DFT results

* Ti<sub>2</sub>SbBi (R-3m, no. 166): PET-OMat-S (machine-learned potential) formation energy per atom -0.1 eV per atom
* Na<sub>2</sub>SrMg(PO<sub>4</sub>)<sub>2</sub> (P2<sub>1</sub>/c, no. 14): DFT (r2SCAN) formation energy per atom -2.8 eV per atom
* LaCd<sub>5</sub> (P6/mmm, no. 191): r2SCAN+D3(BJ) formation energy per atom -0.3 eV per atom
* MnMoO<sub>4</sub> (P4/nbm, no. 125): DFT (PBEsol) (remark: not the ground state) formation energy per atom -1.8 eV per atom; vs experiment: MnMoO4 (C2/m): formation enthalpy = -1190 kJ/mol (298 K, thermochemical tables)
* TiNbCrMn (F-43m, no. 216): DFT (r2SCAN) formation energy per atom 0.0 eV per atom
* Ta<sub>4</sub>VRu<sub>5</sub> (P4/mmm, no. 123): DFT (r2SCAN) formation energy per atom -0.3 eV per atom
* MnAl<sub>6</sub>Ga<sub>2</sub> (P-62m, no. 189): MACE-MPA-0 (machine-learned potential) formation energy per atom -0.1 eV per atom
* AuGa<sub>3</sub>As<sub>2</sub>Se<sub>2</sub> (P-4m2, no. 115): SCAN (remark: doubtful: it includes the strain energy of another functional's geometry) formation energy per atom -0.3 eV per atom
* IrInS<sub>4</sub> (P2/m, no. 10): RPA@r2SCAN formation energy per atom -0.5 eV per atom
* Na3Ba3As2P (P-62m): r2SCAN+rVV10 formation energy per atom -1.0 eV per atom
* Ni<sub>4</sub>PtAl<sub>5</sub> (P4/mmm, no. 123): PET-OMat-S (machine-learned potential) formation energy per atom -0.7 eV per atom
* Ca<sub>2</sub>GaBr (P2<sub>1</sub>/m, no. 11): r2SCAN+rVV10 formation energy per atom -1.2 eV per atom